Calculated properties

compound; symmetry; system; method; remark; result; experiment
Y3CoSi2; Pnma, orthorhombic; -; r2SCAN; -; "elastic stiffness constant C44 64.9 GPa; elastic stiffness constant C55 44.8 GPa; elastic stiffness constant C66 59.3 GPa"; -
silver chromium disulfide (AgCrS2); R3m, rhombohedral; -; r2SCAN and PBEsol+U; signs depend on the cell's orientation; "piezoelectric strain coefficient d15 -9.5 pC/N; piezoelectric strain coefficient d22 -4.0 pC/N; piezoelectric strain coefficient d31 0.6 pC/N; piezoelectric strain coefficient d33 -2.4 pC/N"; -
ScZrBi; P4/nmm, tetragonal; -; PBEsol + SOC; -; "Fermi-surface rms of the electron group velocity 0.33 ×10⁶ m/s; logarithmic moment ω_ln of the Eliashberg function 12 meV; λ-weighted rms phonon frequency √⟨ω²⟩ 16 meV; λ⟨ω²⟩ 120 meV²; phonon energy at 50% of the integrated e-ph coupling strength λ 13 meV; energy of the highest-frequency phonon mode 29 meV"; -
Hg3BeTe4; I-42m, tetragonal; -; r2SCAN+rVV10 and r2SCAN; -; "piezoelectric stress coefficient e_33 maximized over crystal orientation 0.17 C m⁻²; maximum longitudinal piezoelectric strain coefficient 3.6 pC/N; max. shear d coefficient 9.3 pC/N; magnitude of the hydrostatic piezoelectric coefficient d_h 0.0 pC/N; maximum longitudinal piezoelectric voltage coefficient 20.8 mV m/N; largest squared thickness coupling factor 0.2 %"; -
CsCrV2O7; P2/c, monoclinic; -; r2SCAN+U; -; "average net Bader charge per Cs atom 0.91 e; average net Bader charge per Cr atom 1.91 e; average net Bader charge per V atom 2.29 e; average net Bader charge per O atom -1.06 e"; -
Ba2NF; R-3m, rhombohedral; -; r2SCAN; -; constant-volume specific heat capacity at 298 K 0.308 J/(g K); -
La2Co4SbAs3; Amm2; -; SevenNet-0 (machine-learned potential); -; "modulus of rigidity (Hill average) 19.36 GPa; Young's modulus E in the Hill approximation 53.48 GPa; largest normal-mode wavenumber at the simulation cell's Brillouin-zone center 277.0 1/cm; excess enthalpy over a mechanical mixture of I4/mmm LaCo2As2 and I4/mmm LaCo2Sb2 -6.010 meV/atom; Poisson's ratio ν_H in the Hill approximation 0.381; longitudinal wave speed c_L in a polycrystal 3.589 km/s"; -
silver (Ag); Im-3m, cubic; at 7.5 GPa; MACE-MPA-0 (machine-learned potential); -; average volume per atom 16.9 Å³ per atom; Ag (Fm-3m) at ambient pressure: volume = 17.06 Å³/atom (diffraction)